Simulation summary

In the lab, PdTe (P63/mmc) shows a resistivity of 61.7 μΩ cm (NiAs-type hexagonal, single crystal, 300 K, four-probe resistivity). the Boltzmann equation for a metal (on r²SCAN's electron-phonon coupling, with PBEsol's spin-orbit correction) gives kotulskite (PdTe) an electron λ_mfp (300 K, r2SCAN, any SOC correction applied) of 4.0 nm, a ρ_ph(300 K) of 34.49 μΩ cm, a 300 K resistivity of 8-nm-wide square nanowires from r2SCAN, corrected for spin-orbit interaction where applicable of 39.0 μΩ cm, a Drude momentum relaxation time of electrons at 300 K in r2SCAN, with any spin-orbit coupling correction included of 5.0 fs, a maximum-to-minimum directional resistivity ratio from r2SCAN with any spin-orbit coupling correction of 1.45 and a r2SCAN electron-phonon resistivity at 300 K in the lowest-resistivity direction, including any SOC correction of 27.40 μΩ cm.